First-principles data

monoclinic ZrO₂; PET-OMAD-S (machine-learned potential); frequency of the lowest Γ-point optical mode (negative values denote imaginary frequencies): 103.5 cm-1; average linear thermal expansion coefficient at 300 K: 3.951 10⁻⁶/K; overall Grueneisen parameter (T = 300 K): 0.603; Cp at 300 K: 57.18 J/(mol K); third-law entropy at 298.15 K: 51.36 J/(mol K) [measured: linear thermal expansion coefficient = 7.07 10⁻⁶/K (295 K, compiled room-temperature measurements), heat capacity = 56.1 J/(mol K) (baddeleyite, 298 K), standard entropy = 50.4 J/(mol K) (baddeleyite)]
Pd₂NiSb₆(10-10) surface (P-31m), 11.4 Å thin film; PBEsol+DMFT; electronic heat capacity coefficient: 13.365 mJ/(mol K²)
ordered Ba₀.₅Sr₀.₅NiZnGe₂ (C222); PBEsol+DMFT; electronic heat capacity coefficient: 6.830 mJ/(mol K²)
CoPt₂Pd₂ (I4mm); PBEsol+DMFT; electronic heat capacity coefficient: 75.50 mJ/(mol K²)